Crystal & Space group & Case & Theory & Remark & Result & experiment \\
\hline
hexagonal diamond silicon & P6$_{3}$/mmc, No. 194 & - & WC & - & lowest zone-centre optic mode frequency (negative when imaginary) 91.30 cm-1 & - \\
Sr$_{2}$ZnAs$_{2}$ & Pmmn, No. 59 & - & HSE06 & - & calculated bandgap 0.82 eV & - \\
cubic strontium fluoride & - & under biaxial strain of -2.4% in the (001) plane & LDA & without LO-TO splitting & highest Γ-point phonon frequency 330 cm-1 & unstrained SrF2 (fluorite, Fm-3m): highest zone-centre phonon = 383 cm⁻¹ (300 K) \\
Al$_{2}$CF$_{2}$ & P$\bar{3}$m1, No. 164 & - & r2SCAN & - & E$_{g}$^dir (r2SCAN starting bands) 1.50 eV & - \\
B4 zinc oxide & - & (0001)-plane biaxial strain: +1.6%, cell clamped out of plane & PBE0@PBE & - & calculated bandgap 3.22 eV & unstrained ZnO (P63mc): band gap = 3.37 eV (powder, 10 K, photoluminescence) \\
cristobalite-type boron phosphate & - & pressurized to 8 GPa & PBEsol & - & G$_{H}$ 67.11 GPa; VRH Young's modulus 160.3 GPa; C$_{11}$ 171.9 GPa; C$_{12}$ -12.68 GPa; C$_{13}$ 83.48 GPa & - \\
NaAlSi & P4/nmm & at 2 GPa & PBEsol & without LO-TO splitting & highest Γ-point phonon frequency 413 cm-1 & - \\
In3SBr7 & P3m1 & - & r²SCAN+rVV10 & - & enthalpy of formation -0.96 eV/atom & - \\
rhombohedral lanthanum aluminate & - & under biaxial strain of +0.5% in the (0001) plane & PET-OMat-S (machine-learned potential) & - & average volume per atom 11.2 A^3/atom & unstrained LaAlO3 (R-3c): volume = 10.85 Å³/atom (diffraction) \\
TaVN2 & Pmm2 & - & PBEsol & - & average volume per atom 9.6 A^3/atom & - \\
CdTe, doped with 10^18.35 cm⁻³ As, grown at 950 °C with anion share 0.42 and 10^0 bar of hydrogen & - & - & VASP (PBEsol) & in holes, at the solubility limit & doping limit in cm⁻³ (log10) 19.56 & - \\
ScAlGaN$_{3}$ & P3m1, No. 156 & - & PET-OMat-S+D3(BJ) (machine-learned potential) & - & G$_{H}$ 139.4 GPa; VRH Young's modulus 348.0 GPa; C$_{11}$ 457.0 GPa; C$_{12}$ 138.6 GPa; C$_{13}$ 98.54 GPa; C$_{33}$ 487.5 GPa & - \\
MgFeMo$_{2}$O$_{8}$ & C2/c, No. 15 & - & r²SCAN+U & - & ρ$_{calc}$ 5.03 g/cm³; formation energy with respect to competing phases 5 meV/atom & - \\
CaLu$_{3}$Pd$_{4}$ & Im$\bar{3}$m, No. 229 & - & r2SCAN & - & average volume per atom 20.2 A^3/atom & - \\
NaTl$_{3}$Se$_{4}$ & P4/mcc, No. 124 & - & HSE06 & - & calculated minimum direct band gap 1.71 eV & - \\
NiAuSn2 & P63/mmc & - & r2SCAN & - & ρ$_{calc}$ 10.31 g/cm³; formation energy with respect to competing phases 26 meV/atom; E$_{coh}$ per atom 3.82 eV/atom; DOS at E$_{F}$ 0.36 per eV per atom & - \\